Computed values

With HSE06, we obtain for Sm3OsO7 (Cmcm, orthorhombic) (remark: 4f levels left out) a theoretical minimum direct band gap of 2.54 eV. In the lab, Zr0.5Ti0.5O2 (alloy, Pbcn) shows a band gap of 3.65 eV (diffuse reflectance at room temperature). Calculations on ordered Zr0.5Ti0.5O2 (P2/c, monoclinic) with r²SCAN yield a theoretical minimum direct band gap of 3.80 eV. Calculations on Na5AcBr8 (I-4) with r²SCAN+rVV10 yield a theoretical minimum direct band gap of 4.86 eV and a theoretical energy gap including spin-orbit interaction of 4.70 eV. Calculations on C24H46Cl2P2Pt (P-1, triclinic) with HSE06 yield a theoretical minimum direct band gap of 4.57 eV, a theoretical energy gap including spin-orbit interaction of 4.41 eV and a theoretical smallest direct gap including spin–orbit coupling (SOC) of 4.41 eV. As measured, CuGaO2 (R-3m) has a band gap of 2.55 eV (powder, optical absorption). As measured, CuGaO2 (Pna21) has an optical gap of 1.47 eV (at an unstated temperature, by diffuse reflectance, on a powder). Calculations on delafossite CuGaO2 (R-3m) with HSE06 yield a theoretical minimum direct band gap of 3.88 eV and a theoretical energy gap including spin-orbit interaction of 2.49 eV. With HSE06, we obtain for Li4HgSb2 (R-3m, rhombohedral) a theoretical minimum direct band gap of 1.56 eV, a theoretical energy gap including spin-orbit interaction of 0.75 eV and a theoretical smallest direct gap including spin–orbit coupling (SOC) of 1.38 eV. With HSE06, we obtain for CaSn2O2(PO4)2 (Fddd, orthorhombic) a theoretical minimum direct band gap of 4.47 eV, a theoretical energy gap including spin-orbit interaction of 4.44 eV and a theoretical smallest direct gap including spin–orbit coupling (SOC) of 4.48 eV. Calculations on potassium selenate (Fddd, orthorhombic) with r²SCAN yield a theoretical minimum direct band gap of 4.66 eV.